First-principles data

- Sr5Pt4 (Pnma): r²SCAN mean Bader basin volume (Sr) 20.1 Å³, mean Bader basin volume (Pt) 37.6 Å³
- V2MnRu (P4/mmm): r²SCAN magnetisation 0.051 T, spin polarisation at Fermi level 25 %
- ScMg7N2 (P-3m1), spin-orbit: if heavy: phonons alone in r2SCAN, at 300 K phonon-limited resistivity at 300 K in r2SCAN, with any correction for spin-orbit coupling 13.17 μΩ cm, mean free path of electrons at 300 K in r2SCAN, with any correction for spin-orbit coupling 17.0 nm
- Ca2CuIrO6 (C2/m): r2SCAN with spin–orbit coupling orbital moments (spins along [0.72 0.04 1], Cu) 0.063 μB, orbital moments (spins along [0.72 0.04 1], Ir) -0.037 μB, orbital moments (spins along [−0.02 1 −0.03], Cu) 0.022 μB, orbital moments (spins along [−0.02 1 −0.03], Ir) -0.034 μB
- LaRh (Cmcm): r²SCAN resistivity times mean free path along worst axis 40.0 ×10⁻¹⁶ Ω m²
- Pt3In7 (Im-3m): r²SCAN formation energy -0.54 eV/atom
- Mo7Ge (Pm-3): MACE-MPA-0 (machine-learned potential) formation energy 0.01 eV/atom
- K2Cu2MnCl6 (C2/m): r2SCAN+U+rVV10 volume 24.2 Å³/atom
- Ca2Pd3ZnSi4 (P-4m2): r²SCAN plasma frequency 5.34 eV, rms Fermi velocity 7.21 ×10⁵ m/s, resistivity times mean free path 12.9 ×10⁻¹⁶ Ω m², lowest plasma frequency 4.13 eV, highest plasma frequency 5.86 eV, resistivity times mean free path along best axis 10.8 ×10⁻¹⁶ Ω m²
- La2O2(SO4) (lanthanum oxysulphate) (C2/c): GGA-PBE lattice constant a 14.494 Å, lattice constant b 4.321 Å, lattice constant c 8.458 Å, cell angle β 107.12 degrees; vs expt.: a = 14.362, b = 4.288, c = 8.391 Å (single crystal, single-crystal diffraction, on the paper's own axes)
- CaZn2Si2 (P4/nmm): r²SCAN plasma frequency 4.95 eV, rms Fermi velocity 10.1 ×10⁵ m/s, resistivity times mean free path 22.0 ×10⁻¹⁶ Ω m², lowest plasma frequency 1.85 eV, highest plasma frequency 5.92 eV, resistivity times mean free path along best axis 15.8 ×10⁻¹⁶ Ω m²
- Na3LaPu2Te6 (C2/m): r2SCAN+rVV10 electron mass (at 6° from a) 7.8 m_e, electron mass (along b) 10 m_e, electron mass (at 6° from the normal to the ab plane) 30 m_e
- Sc5Zr3N8 (R-3m), point defect O_{i}: r²SCAN binding energy of one added O atom 0.42 eV, volume that one added O atom takes up 12.7 Å³, change of the cell's net moment with one O atom added 0.00 μB
- Ti2Ni2Zn3 (R-3m): r²SCAN electrons per atom (filled shells, Ti 3d) 3.2, band centre from the Fermi level (filled shells, Ti 3d) -2.06 eV, electrons per atom (filled shells, Ni 3d) 8.9, band centre from the Fermi level (filled shells, Ni 3d) -2.56 eV, electrons per atom (filled shells, Zn 3d) 9.9, band centre from the Fermi level (filled shells, Zn 3d) -7.58 eV
- α-quartz germanium(IV) oxide, diffusion of interstitial Cl, q = +1: r²SCAN migration barrier (along [0 0 1]) 0.95 eV, upper bound on the migration barrier (in all three dimensions) 1.44 eV
- NaB3SeO7 (P21/c): r²SCAN electron density of states mass 12 m_e, effective density of conduction states at 300 K 1e+21 per cm³, distance to the next conduction band 0.00 eV, hole mass 5.8 m_e, hole density of states mass 10 m_e, effective density of valence states at 300 K 8.5e+20 per cm³
- HfAuZn3 (Pnma): r²SCAN mean Bader basin volume (Hf) 16.7 Å³, mean Bader basin volume (Au) 21.7 Å³, mean Bader basin volume (Zn) 15.0 Å³
- DyBiO3 (R3c): HSE (remark: 4f levels left out) calculated band gap 4.44 eV
- Sr4PtO6 (R-3c), at T = 600 K: r²SCAN median free path (heat carriers) 9.6 nm, median speed (heat carriers) 2.6 km/s, median lifetime (heat carriers) 3.2 ps
- CdZn2S3 (Cc), point defect Va_{Cd}: r2SCAN with HSE06 band edges emission width at 300 K (electron capture at charge -1) 0.35 eV
- Ag3MnBr6Cl2 (C2/m): HSE sizes of the largest moments within atomic spheres (Mn) 4.50 μB, sizes of the largest moments within atomic spheres (Ag) 0.30 μB, sizes of the largest moments within atomic spheres (Br) 0.24 μB, sizes of the largest moments within atomic spheres (Cl) 0.12 μB
- CsKSnSeS2 (C2/m): r2SCAN+rVV10 elastic constant (C46) -0.9 GPa
- FePd7 (I4/mmm): r²SCAN calculated band gap 0.00 eV
- C22H26Cl2N6Pd (P-1): r2SCAN+rVV10 calculated least direct gap 2.94 eV